Within DFT (PBEsol), orthorhombic Zn₂HfO₄ (Imma, orthorhombic) (remark: without LO-TO splitting) is found to have a top zone-centre optical mode of 665 cm⁻¹.
tetragonal MgSnBi₂ (I4̄2d, tetragonal) was studied in DFT (PBEsol) (remark: without LO-TO splitting), where its top zone-centre optical mode equals 230 cm⁻¹.
Within PET-OMAD-S (machine-learned potential), tetragonal MgCdO₂ (I4̄2d, tetragonal) (remark: without LO-TO splitting) is found to have a top zone-centre optical mode of 538 cm⁻¹.
trigonal InAl₃As₄ (P3m1, trigonal) was studied in rev-vdW-DF2 (remark: without LO-TO splitting), where its top zone-centre optical mode equals 365 cm⁻¹.
rhombohedral GeBi₂Te₄ (R3̄m, rhombohedral) (uniaxial strain ε = -1% along [0001]) was studied in GFN1-xTB (tight binding) (remark: without LO-TO splitting), where its top zone-centre optical mode equals 179 cm⁻¹. In the lab, unstrained GeBi2Te4 (R-3m) shows a highest zone-centre phonon of 152 cm⁻¹ (single crystal, 300 K, Raman scattering).
rhombohedral Cd₂GaBiO₆ (R3, rhombohedral) was studied in r2SCAN meta-GGA (remark: without LO-TO splitting), where its top zone-centre optical mode equals 641 cm⁻¹.
Within HISS, tetragonal Pb₂SeTe (P4/nmm, tetragonal) ((001) biaxial strain, ε = +0.8%) (remark: without LO-TO splitting) is found to have a top zone-centre optical mode of 129 cm⁻¹.
Sn3GeS2Se6 (P3m1) (+1.6% biaxial strain in the (0001) plane) was studied in r2SCAN+D3(BJ) (remark: without LO-TO splitting), where its top zone-centre optical mode equals 321 cm⁻¹.
Within HSE06 hybrid DFT, tetragonal TiZn₂Ge (P4/mmm, tetragonal) (remark: without LO-TO splitting) is found to have a top zone-centre optical mode of 275 cm⁻¹.
Within MACE-MPA-0 (machine-learned potential), CoS2Cl2 (C2/m) (remark: without LO-TO splitting) is found to have a top zone-centre optical mode of 426 cm⁻¹.
rhombohedral Ba₃GeO₅ (R3m, rhombohedral) was studied in r2SCAN meta-GGA (remark: has imaginary modes; without LO-TO splitting), where its top zone-centre optical mode equals 747 cm⁻¹.
Within r2SCAN meta-GGA, tetragonal Zn₅TeSe₄ (I4̄m2, tetragonal) (remark: without LO-TO splitting) is found to have a top zone-centre optical mode of 235 cm⁻¹.
Within r2SCAN meta-GGA, orthorhombic Ru₃CN₂ (Amm2, orthorhombic) (at the lattice parameters of Ta₃CN₂) (remark: without LO-TO splitting) is found to have a top zone-centre optical mode of 664 cm⁻¹.
Within r2SCAN meta-GGA, orthorhombic Ba₃AlF₉ (Pnma, orthorhombic) (remark: without LO-TO splitting) is found to have a top zone-centre optical mode of 660 cm⁻¹.
CaH2P4O12 (P21/c) was studied in r2SCAN meta-GGA (remark: without LO-TO splitting), where its top zone-centre optical mode equals 2867 cm⁻¹.
Cs3VTe4 (I-43m) was studied in PET-OMAD-S (machine-learned potential) (remark: without LO-TO splitting), where its top zone-centre optical mode equals 307 cm⁻¹.
monoclinic Sr₂FeNbO₆ (P2₁/c, monoclinic) was studied in r2SCAN+U (remark: without LO-TO splitting), where its top zone-centre optical mode equals 817 cm⁻¹.
Within r2SCAN meta-GGA, Ba3Lu2O6 (I4/mmm) (remark: without LO-TO splitting) is found to have a top zone-centre optical mode of 578 cm⁻¹.
Within r2SCAN+D3(BJ), rhombohedral WCl₆ (R3̄, rhombohedral) (at 4 GPa) (remark: without LO-TO splitting) is found to have a top zone-centre optical mode of 430 cm⁻¹. Experiment gives WCl6 (R-3) at ambient pressure a highest zone-centre phonon of 409 cm⁻¹ (powder, 295 K, FT-Raman).
monoclinic ZnBr₃ (C2, monoclinic) (at the lattice parameters of CdBr₃) was studied in PET-OMAD-S (machine-learned potential) (remark: without LO-TO splitting), where its top zone-centre optical mode equals 219 cm⁻¹.
hexagonal PtS₂ (P6₃mc, hexagonal) was studied in r2SCAN+rVV10 (remark: without LO-TO splitting), where its top zone-centre optical mode equals 346 cm⁻¹. Experimentally, PtS2 (P-3m1) has a highest zone-centre phonon of 343 cm⁻¹ (film, Raman).
MnCu2Al (Fm-3m) (on the lattice of MnNi2Al) was studied in MACE-MPA-0 (machine-learned potential) (remark: without LO-TO splitting), where its top zone-centre optical mode equals 319 cm⁻¹.
Within r2SCAN meta-GGA, Pr3AsS5Cl2 (Cc) (remark: without LO-TO splitting) is found to have a top zone-centre optical mode of 369 cm⁻¹.
Within rVV10, hexagonal NbSnS₂Se₂ (P6̄m2, hexagonal) (remark: without LO-TO splitting) is found to have a top zone-centre optical mode of 346 cm⁻¹.